When electrons in GaAl4P5 (Imm2) is calculated with HSE06 with spin–orbit coupling, the Seebeck coefficient α for a doping density of 1e+18/cm³ at 300 K is -461 uV/K, the Seebeck coefficient α for a doping density of 1e+19/cm³ at 300 K is -266 uV/K, the Seebeck coefficient α for a doping density of 1e+20/cm³ at 300 K is -101 uV/K and the Seebeck coefficient α for a doping density of 1e+21/cm³ at 300 K is -30 uV/K. When SrLaBi (P4/nmm) is calculated with r²SCAN+rVV10, the absolute value of the nuclear quadrupole coupling constant of lanthanum is 69.5 MHz, the La NQR frequency ν_NQR (highest line) is 14.9 MHz, the zz component of the Bi electric-field-gradient tensor in its principal axis system is 3.39 ×10²¹ V/m², the η of the EFG at Bi is 0.00, the absolute value of the nuclear quadrupole coupling constant of bismuth is 34.6 MHz and the Bi NQR frequency ν_NQR (highest line) is 5.76 MHz. When Mg₆AgIn (P6̄m2) is calculated with DFT (r2SCAN), the volume-normalised absorption cross-section of a small spherical particle in water over 400–700 nm is 7.0 μm²/μm³ and the volume-normalised absorption cross-section of a small spherical particle in water over 700–1350 nm is 2.0 μm²/μm³. We ran DFT (r2SCAN) on Cu₅Zn₄In (P4/mmm) and found that its second-order elastic constant C11 is 143 GPa, its second-order elastic constant C12 is 123 GPa, its second-order elastic constant C13 is 108 GPa, its second-order elastic constant C33 is 160 GPa, its second-order elastic constant C44 is 74.7 GPa and its second-order elastic constant C66 is 91.6 GPa. In experiments on LaSc3(BO3)4 (C2/c), the volume is 11.04 Å³/atom (diffraction). We ran DFT (r2SCAN) on LaSc₃(BO₃)₄ (C2/c) and found that its V/N is 11.1 Å³/atom. We ran DFT (r2SCAN) on Hf₂ZrZn₉ (R3̄m) and found that its hafnium site moment is 0.32 μB and its zirconium site moment is 0.25 μB. We ran DFT (r2SCAN) on La₂MgRuO₆ (R3̄) and found that its rms displacement of La along c at 298 K is 0.083 Å, its r.m.s. amplitude of thermal vibration of La transverse to the c-axis at T = 298 K is 0.076 Å, its rms displacement of Mg along c at 298 K is 0.067 Å, its r.m.s. amplitude of thermal vibration of Mg transverse to the c-axis at T = 298 K is 0.069 Å, its rms displacement of Ru along c at 298 K is 0.056 Å and its r.m.s. amplitude of thermal vibration of Ru transverse to the c-axis at T = 298 K is 0.056 Å. We ran DFT (r2SCAN) on the (110) surface of NpCu₄Al₈ (I4/mmm) (outermost layer a half-occupied layer of Cu, subsurface 2 Al) and found that its Cu surface-atom displacement along the outward normal, referenced to the slab center is -0.48 Å. When a tellurium self-interstitial (Teᵢ) in ordered CdTe₀.₇₅S₀.₂₅ (Pmn2₁) (at the chemical potential limit most favorable to the defect) is calculated with r²SCAN+rVV10 with HSE06 band edges, the energy of formation for net charge +2 with the electron chemical potential at the VBM is 0.95 eV and the energy of formation for net charge +1 with the electron chemical potential at the VBM is 1.08 eV. When Ti₂Ni₂GeSb (I4̄2d) (absolute temperature 600 K) is calculated with DFT (r2SCAN) (remark: metallic, and in good metals electrons carry most of the heat; the lattice part leaves out scattering by electrons, so may be too high), the lattice thermal conductivity κL in the a direction is 4.8 W m-1 K-1, the κL along b is 4.8 W m-1 K-1 and the LTC along the c-axis is 4.7 W m-1 K-1. We ran HISS on L10 InMg and found that its lowest Γ-point phonon frequency excluding acoustic modes (imaginary reported as negative) is 143.8 cm^-1. When Ca₂Ni₂Ge₃ (Cmcm) is calculated with DFT (r2SCAN), the real part of the relative permittivity at 633 nm is 2.9 and the imaginary part of the dielectric function at 633 nm is 12.